* BaAgCuSe₂ in Pnma, orthorhombic: hybrid DFT (HSE06) calculated bandgap 1.14 eV
* cubic HoNiSb(110)/cubic InSb(110) stack: r2SCAN+rVV10 with HSE06 band edges (remark: 4f levels left out) valence-band edge of HoNiSb above that of InSb 0.22 eV, conduction-band edge of HoNiSb above that of InSb 0.54 eV
* AuSn in Cmcm, orthorhombic: DFT (PBEsol) E_form -0.18 eV/atom; vs experiment: AuSn (P63/mmc): formation enthalpy = -30.5 kJ/mol (at 273 K, by metal solution calorimetry)
* NbV3W4 in P4/mmm: DFT (r2SCAN) calculated band gap with SOC 0.00 eV
* CsInS₂ in C2/c, monoclinic: r2SCAN+rVV10 mean atoms-in-molecules (AIM) charge on Cs 0.82 e, mean atoms-in-molecules (AIM) charge on In 1.31 e, mean atoms-in-molecules (AIM) charge on S -1.07 e
* VCrAs₄ in Cm, monoclinic: DFT (r2SCAN) mean atoms-in-molecules (AIM) charge on V 1.13 e, mean atoms-in-molecules (AIM) charge on Cr 0.88 e, mean atoms-in-molecules (AIM) charge on As -0.50 e
* C11H14BrNO3 in P21: r2SCAN+rVV10 atomic volume 9.7 Å^3/atom
* (1 1 0) Ti₅Ni₃ surface in P4/mmm, tetragonal, 10.5-Å-thick slab: DFT (PBEsol) electronic DOS in a window of about ±0.2 eV centered on the Fermi energy 1.233 states/eV per atom
* OsC₃O₃I₂ in C2/m, monoclinic: r2SCAN+rVV10 b-axis electron effective mass 2.0 mₑ, effective electron mass at 3° to the a direction 4.2 mₑ, me* at 3° from the ab-plane normal 11 mₑ
* β-NiMn, [111] axis strained uniaxially by +3%: DFT-LDA atomic volume 11.5 Å^3/atom; vs experiment: unstrained NiMn (Pm-3m): volume = 13.23 Å³/atom (diffraction)
* La2RhGe3 in Pmm2: DFT (r2SCAN) EFG Vzz (Rh) 11.7 ×10²¹ V/m², asymmetry parameter of the electric field gradient at Rh 0.14
* RhMn₃Te₈ in R3̄m, rhombohedral, free-standing 2D crystal, 1 monolayer: hybrid DFT (HSE06) net magnetic moment μ 0.72 Bohr magnetons per atom
* La₅N₄F in Immm, orthorhombic: hybrid DFT (HSE06) calculated bandgap 0.00 eV
* film of tetragonal HfH₂(101) on cubic CeO₂(111): r2SCAN+rVV10 with HSE06 band edges (remark: this method failed a lab check: a barrier's change between two metals on one substrate) electron barrier height 0.69 eV, hole barrier height 2.78 eV
* KAgHF₆ in P1, triclinic: hybrid DFT (HSE06) calculated minimum direct energy gap 2.58 eV
* Cs₂Np₂O₇ in C2/m, monoclinic, 237Np Mössbauer resonance: DFT (r2SCAN) isomer shift (IS) at the Np site relative to NpAl₂ -52 mm/s